DFT results

scheelite-type BaWO4 (space group I41/a), -1% biaxial strain in the (100) plane; HSE06+BSE; binding energy of the lowest direct exciton: 2.027 eV; energy of the lowest bright exciton: 4.660 eV; refractive index at 589 nm with excitons: 1.925; vs measured: unstrained BaWO4 (I41/a): refractive index 1.84